Na2MgSi5O12 clinopyroxene | r2SCAN | average Bader charge of Na: 0.89 e | average Bader charge of Mg: 1.77 e | average Bader charge of Si: 3.34 e | average Bader charge of O: -1.69 e
ordered In0.6Ga0.4Sb (#8) | HSE06 | hole conductivity effective mass (directional harmonic mean): 0.059 m_e
weberite-type Sm3TaO7 (#20) | r²SCAN shifted to the HSE06 gap | refractive index along the a axis at 589 nm: 2.06 | refractive index for 589 nm light polarised parallel to the b-axis: 2.07 | refractive index n_c at 589 nm: 2.01
Ag3GeSe2S2 (#5) | r2SCAN | unscreened Drude plasma energy: 2.26 eV | smallest principal Drude plasma energy ħω_p: 2.15 eV | lowest plasmon energy ħω_pl: 14.89 eV | α_s (opaque sample): 74 % | VLT (10 nm film): 73 % | spectral extent of optical hyperbolicity: 0.00 eV
Cu2AsTeSe2 (#36) | r2SCAN | mean Cu Bader volume: 15.5 Å³ | mean As Bader volume: 23.9 Å³ | mean Te Bader volume: 35.1 Å³ | mean Se Bader volume: 27.2 Å³
GdYH2Br4 (#187) | r²SCAN+rVV10 | mean Gd spin moment together with the spin it induces in its surroundings: 7 Bohr magnetons
Sr2CrN3 (Cmcm) | r2SCAN | principal EFG component V_zz at the Sr site: 5.25 ×10²¹ V/m² | η of the EFG at Sr: 0.55 | absolute value of the nuclear quadrupole coupling constant of strontium: 38.7 MHz | highest-frequency Sr NQR line: 6.29 MHz
Ca2AuGa3 (#8) | r2SCAN | L* value: 80 | colour parameter a*: -1 | b* (CIELAB color): -1 | colour coordinate C* (CIELAB): 1
Ta4C3 (C2/m), (31-1) surface | r2SCAN | surface energy σ: 2.07 J/m^2
CdZn2(PO4)2 (#2) | r2SCAN | average Bader charge of Cd: 1.42 e | average Bader charge of Zn: 1.43 e | average Bader charge of P: 3.87 e | average Bader charge of O: -1.50 e
epsilon-Cu3Sn (010) (#59) | r2SCAN | surface energy σ: 1.00 J/m^2
Zr3Fe2Pd (#123) | r2SCAN | ΔE_f: -0.26 eV atom⁻¹
ScHf2Pt3 (#123) | LDA | density of states within about 0.2 eV of the Fermi energy: 0.812 states/eV per atom
SrAg2V4O12 (#125), electron carriers | r²SCAN with spin–orbit coupling (remark: The electrons are so heavy that they may hop rather than move in bands, which the calculation assumes) | absolute Seebeck coefficient S(T = 900 K) at doping level N = 1e+18 cm⁻³: -836 μV/K | absolute Seebeck coefficient S(T = 900 K) at doping level N = 1e+19 cm⁻³: -638 μV/K | absolute Seebeck coefficient S(T = 900 K) at doping level N = 1e+20 cm⁻³: -439 μV/K | absolute Seebeck coefficient S(T = 900 K) at doping level N = 1e+21 cm⁻³: -240 μV/K
Mg2MnNbN4 (P2/m) | r2SCAN | reflectivity at 450 nm: 35 % | reflectivity at 550 nm: 30 % | reflectivity at 633 nm: 27 % | reflectivity at 650 nm: 27 %
Ba2InAl (Imm2) | r2SCAN | absorption cross section per particle volume (C_abs/V) for a small sphere immersed in water, 400 to 700 nm: 17 μm²/μm³ | absorption cross section per particle volume (C_abs/V) for a small sphere immersed in water, 700 to 1350 nm: 6.8 μm²/μm³
ScZrP2 (I41/amd) | PET-OMAD-S (machine-learned potential) | lowest q = 0 optical phonon frequency ν_opt (minus sign if imaginary): 119.7 1/cm
RhZn2Al (#139) | r2SCAN | mean Rh Bader volume: 21.0 Å³ | mean Zn Bader volume: 13.0 Å³ | mean Al Bader volume: 7.2 Å³
Ir2AgPt3Ni2Al8 (Amm2) | HSE06 | density of states within about 0.4 eV of the Fermi energy: 0.231 states/eV per atom
Sc7CBr12 (13-41) (#146), terminated by 3 Br (out of CBr12) over 3 Sc, CBr9 (out of CBr12) and 3 Sc, from the bulk band edges | r²SCAN+rVV10 | surface electron affinity χ: 4.33 eV
Hf2ZrGa4 (#139) | r2SCAN | real permittivity ε′ at 633 nm: 8.4 | imaginary dielectric function ε_2(633 nm): 21
Ag2GeS3 (Imm2) | PBEsol (remark: doubtful: it relaxed to a cell whose proportions differ from the given one's by over 8%) | mean atomic volume: 21.6 A^3/atom [experiment: Ag2GeS3 (Cmc21): volume 22.06 Å³/atom (diffraction)]
Ba8PtAu4 (#166) | r2SCAN | reflectivity at 450 nm: 41 % | reflectivity at 550 nm: 59 % | reflectivity at 633 nm: 62 % | reflectivity at 650 nm: 62 %
La2RuIn (#63) | r2SCAN | d_NN(Ru–In): 2.77 Å | d_NN(La–Ru): 2.78 Å
AlAsSiS (#156), ε_biax = +1% in the (0001) plane | HSE06+BSE | median of the energy distribution of optical transitions: 4.714 eV
AgCN (#160) | r²SCAN+D3(BJ) (remark: doubtful: it relaxed to a cell whose proportions differ from the given one's by over 8%) | mean atomic volume: 16.9 A^3/atom
IrGaSn3 (#12) | r2SCAN | mean atomic volume: 22.3 A^3/atom
Sn15Os3O14 (#8) | r²SCAN shifted to the HSE06 gap | refractive index at 589 nm nearly parallel to a*: 2.75 | RI at 589 nm (5° from the c axis): 2.83 | refractive index for 589 nm light polarised parallel to the b-axis: 2.87
AgBr3 (#166) | LDA (remark: doubtful: it relaxed to a cell whose proportions differ from the given one's by over 8%) | lowest q = 0 optical phonon frequency ν_opt (minus sign if imaginary): 55.83 1/cm
Fr2AsOF5 (I4mm), at 3 GPa | HSE06+BSE | exciton binding energy (lowest direct state): 2.349 eV | optical gap (lowest bright exciton): 3.021 eV | n_BSE(589 nm): 1.627
CaYAu2Ga4 (Amm2) | r2SCAN | ΔE_f: -0.69 eV atom⁻¹
ZnTe (#63), p-type carriers | r²SCAN with spin–orbit coupling (remark: The undoped crystal's own electrons and holes change the coefficient by 10 μV/K or more up to 10²¹ per cm³ at 300 K, up to 10²¹ at 600 K and up to 10²¹ at 900 K, and the second set's often at heavier doping and lower temperature too. Those values hang on the overlap, and on giving electrons and holes the same relaxation time. r2SCAN can close a real gap) | absolute Seebeck coefficient S(T = 600 K) at doping level N = 1e+18 cm⁻³: 16 μV/K | absolute Seebeck coefficient S(T = 600 K) at doping level N = 1e+19 cm⁻³: 16 μV/K | absolute Seebeck coefficient S(T = 600 K) at doping level N = 1e+20 cm⁻³: 16 μV/K | absolute Seebeck coefficient S(T = 600 K) at doping level N = 1e+21 cm⁻³: 14 μV/K